Calculated properties

MgPd₁₄In in P4/mmm by r²SCAN -> E_hull 11 meV per atom, E_coh 4.09 eV atom⁻¹, electronic density of states at the Fermi level N(EF) 1.15 per eV per atom, bare Sommerfeld coefficient 43.4 mJ/(mol K²), density 11.1 g cm⁻³
ScGa3 in P63/mmc by r²SCAN -> E_hull 48 meV per atom, E_coh 3.60 eV atom⁻¹, electronic density of states at the Fermi level N(EF) 0.31 per eV per atom, bare Sommerfeld coefficient 2.88 mJ/(mol K²), density 6.16 g cm⁻³ [experimental value: ScGa3 (Pm-3m): Sommerfeld coefficient 7.04 mJ/(mol K²) (below 8 K, from the heat capacity, on a single crystal)]